MnGa2Br6Cl2 in No. 12; HSE; calculated band gap 4.11 eV
wurtzite-derived BeSiN2; r²SCAN; calculated band gap 5.80 eV
SrCoF4 in No. 4; HSE; calculated band gap 5.15 eV
Li2CoSi2O6 in No. 43; r2SCAN+U; calculated band gap 4.07 eV
β-SiB3; r2SCAN+rVV10; calculated band gap 1.52 eV; vs lab value: band gap 2.0 eV (diffuse reflectance)
W0.513Mo0.487S2 in No. 160, random substitutional alloy; HSE; calculated band gap 1.51 eV
Ba2SrMg in No. 123; r²SCAN; calculated band gap 0.00 eV
LiCu3TiS4 in P-43m, on the r2SCAN structure; HSE; calculated band gap 2.57 eV; vs lab value: band gap 2.23 eV (powder, diffuse reflectance)
CsRbSiTeS2 in No. 12; HSE; calculated band gap 2.93 eV
Ag3Al in C2/c; HSE; calculated band gap 0.00 eV
NaLiSeO4 in No. 82; HSE; calculated band gap 6.18 eV
Ti3Nb2(001) surface in No. 139, 7.3 Å film; rev-vdW-DF2; calculated band gap 0.00 eV
Sc17AlMo3O36 in No. 1; r2SCANh; calculated band gap 3.62 eV
Ge2Nb2O7 in No. 4; HSE; calculated band gap 2.70 eV
Sr2IrNbO6 in No. 225; HSE; calculated band gap 3.06 eV
Hg2Sn2SeTe3 in No. 12, on the lattice of Pb2Sn2SeTe3; vdW-DF3-opt1; calculated band gap 0.00 eV
AgScTiS4 in No. 74; HSE; calculated band gap 0.64 eV
Ca2Au2Al in No. 15; r²SCAN; calculated band gap 0.00 eV
C20H22B2N2O14 in No. 2; HSE; calculated band gap 3.63 eV
rock-salt CaO, +5.4% shear strain between [110] and [001]; HSE; calculated band gap 5.20 eV; vs lab value: unstrained CaO (NaCl type, Fm-3m): band gap 7.0 eV (approximate value)
Sr2MgAg2 in No. 15; r²SCAN; calculated band gap 0.00 eV
SnGeC3Si in No. 8; HSE; calculated band gap 0.49 eV
MgGeO3 in R32, on the lattice of MgSiO3; HSE; calculated band gap 6.10 eV; vs lab value: unstrained MgGeO3 (Pbca): optical gap 5.68 eV (polycrystal, 295 K, diffuse reflectance)
Sr2Pd6P3 in No. 189; r²SCAN; calculated band gap 0.00 eV